crystal; space group; system; theory; result; experimental value
KTi₂VO₆; P3̄1m; temperature: 300; Boltzmann equation in PET-MAD, on a structure that the potential relaxed and DFT didn't; mode-averaged relative phonon linewidth ⟨Γ/ω⟩ (MLFF + BTE, 300 K) 12.71 %; -
LiCu₃TiTe₄; P4̄3m; Na-on-Li substitution, 1 out of 4; HISS; "calculated largest eigenvalue gap in the neighborhood of the Fermi level 2.076 eV; calculated E_gap (HOMO-LUMO) 2.076 eV"; undoped LiCu3TiTe4 (P-43m): band gap = 1.34 eV (powder, diffuse reflectance)